Calculated properties

Crystal	Symmetry	Case	measured	Functional	Remark	Volume [Å³ per atom]
Ba2SnTeS6	Pmn21, #31	-	-	SevenNet-l3i5 (machine-learned potential)	-	27.5
DySCl	P21/c	-	-	DFT-r2SCAN	-	24.5
BaNi4O8	R-3m	-	-	DFT-PBEsol	-	13.2
InAlSe2	C2/c, #15	-	-	DFT-HSE06	-	28.0
C13H14FeO5	P-1, #2	-	-	r2SCAN+rVV10	-	9.4
MgIrRuMnC	Pmmm, #47	-	-	DFT (LDA)	not the ground state	12.3
YSc2InN	P4/mmm	-	-	WC	-	18.7
CdZn3Se4	I-42m, #121	-	-	DFT-r2SCAN	-	24.1
cubic SrZrO3	Pm-3m	-	SrZrO3 (Pnma): volume 13.79 Å³/atom (diffraction)	DFT-r2SCAN	-	14.3
Y2Pa2Se7	Imm2, #44	-	-	DFT-r2SCAN	-	24.6
Cu6GeMoS8	F-43m, #216	-	-	DFT-r2SCAN	-	18.1
ScPdPtAg	Pmmm, #47	-	-	DFT-r2SCAN	-	16.3
Pt12Sn3Bi	P4/mmm	-	-	DFT-r2SCAN	-	16.6
Y6MoSb2	P-62m	-	-	DFT-PBEsol	-	26.7
PtH2I6	C2/c, #15	-	-	r2SCAN+rVV10	-	33.5
Cu2Ge3O8	C2/m, #12	-	-	DFT-r2SCAN	-	10.3
ZnGeSe	P3m1, #156	-	-	DFT-HSE06	-	19.8
ZrCo2BSi	I4mm, #107	-	-	DFT-HSE06	-	11.6
Sr4VO6	R-3c, #167	-	-	DFT-r2SCAN	-	14.6
La2AgIn	P4/mmm, #123	-	-	DFT-r2SCAN	-	29.3
Ta2Ni3B2	Cmmm, #65	-	-	DFT-r2SCAN	-	11.0
Sc4Ru3Sn	Im-3m, #229	-	-	DFT-PBEsol	-	17.1
SmMn2O5	Pbam	-	-	r2SCAN+U	-	11.3
CuPt-type CuGaS2	-	-	CuGaS2 (I-42d): volume 18.75 Å³/atom (diffraction)	SevenNet-0 (machine-learned potential)	-	19.4
CuScCl4	I-4, #82	-	-	PET-OMAD-S (machine-learned potential)	-	26.5
LuFe2SiC	Cmcm, #63	-	-	DFT-r2SCAN	-	13.0
CrRh3O6	P21/c, #14	-	-	r2SCAN+U	-	10.2
V3Ga	P63/mmc	-	-	DFT-PBEsol	-	13.5
BaGa2B2O7	Cmcm, #63	-1.5% biaxial strain parallel to (001)	unstrained BaGa2B2O7 (Cmcm): volume 12.36 Å³/atom (diffraction)	MACE-MPA-0 (machine-learned potential)	-	12.7
Y3Ru2Au	P4/mmm, #123	-	-	DFT-PBEsol	-	20.0
La2C2Te	C2/c	-	-	DFT-r2SCAN	-	24.0
Ca3CoN3	P63/m, #176	-	-	DFT-r2SCAN	-	15.7